Calculated properties

formula  space group  system  theory  remark  heat of formation [eV/atom]  observed
CsYZnSe3  Cmcm, no. 63  -  r²SCAN+rVV10  -  -1.66  -
potassium trifluorostannate(II)  Pnma, no. 62  -  DFT-r2SCAN  -  -2.69  -
Li4MnOF4  P4/nmm  -  r²SCAN+U  -  -2.90  -
PbSnBr4  Pmc2_1, no. 26  -  r²SCAN+rVV10  -  -0.94  -
B2 potassium fluoride  -  -  DFT-r2SCAN  -  -2.87  KF (Fm-3m): formation enthalpy -567 kJ/mol (298.15 K, National Bureau of Standards evaluated thermochemical data)
LiAgCuTe2  C2/m, no. 12  -  DFT-PBE  -  -0.05  -
lithium orthovanadate  P-43m, no. 215  -  DFT-r2SCAN  -  -2.53  -
La2RhIr  Fm-3m, no. 225  non-spin-polarized  r²SCAN+rVV10  -  -0.64  -
Rb3AgAu2Bi2  C2/m, no. 12  -  r²SCAN+rVV10  -  -0.38  -
ZrTi2C3  P-3m1, no. 164  -  DFT-r2SCAN  -  -1.00  -
RbOsV2O8  C2/m, no. 12  -  DFT-r2SCAN  -  -2.12  -
Ni4Be2Al3  I4/mmm, no. 139  -  DFT-PBE  -  -0.53  -
ScIr3B2  P6/mmm, no. 191  -  DFT-r2SCAN  -  -0.69  -
GaAlSb2  P-4m2, no. 115  -  DFT-HSE06  -  -0.27  -
La2Ni3As4  P-4m2  -  DFT-r2SCAN  -  -0.96  -
In4AsPSb2  Pc, no. 7  2/2 SL  revTPSS  doubtful: it includes the strain energy of another functional's geometry  -0.06  -
NbAlN2  P3m1, no. 156  -  DFT-PBE  doubtful: it includes the strain energy of another functional's geometry  -0.92  -
Ca3Mn2N2F4  Immm, no. 71  -  DFT-HSE06  -  -2.50  -
BaSn5  P6/mmm  -  DFT-PBEsol  -  -0.36  -
NiFe2F6  P1, no. 1  -  r²SCAN+U  -  -2.37  -
MgPt2Si  P6_3/mmc, no. 194  -  DFT-r2SCAN  -  -0.80  -
Y2Sc2InN5  C2/m  -  DFT-r2SCAN  -  -1.61  -
TiRePdAl  F-43m, no. 216  -  DFT-r2SCAN  -  -0.56  -
CsCuPd2S4  Cmmm, no. 65  -  DFT-r2SCAN  -  -0.60  -
YRu2As2  I4/mmm  -  DFT-r2SCAN  -  -0.79  -
ThGeTeO7  R3m, no. 160  non-spin-polarized  DFT-r2SCAN  -  -1.98  -
LiPd2In  I4/mmm  -  DFT-r2SCAN  -  -0.63  -
CaLa2S4  Pbam  -  DFT-r2SCAN  -  -2.44  -
cobalt(III) fluoride  I4/mcm, no. 140  -  DFT-HSE06  -  -2.25  CoF3 (R-3c): formation enthalpy -185 kcal/mol (298 K)
cristobalite-type boron arsenate  -  -  DFT-r2SCAN  -  -1.85  -
TlCuIn2Se4  R3m, no. 160  -  DFT-r2SCAN  -  -0.55  -
Lu3GaZr2F20  P1  -  DFT-r2SCAN  -  -3.99  -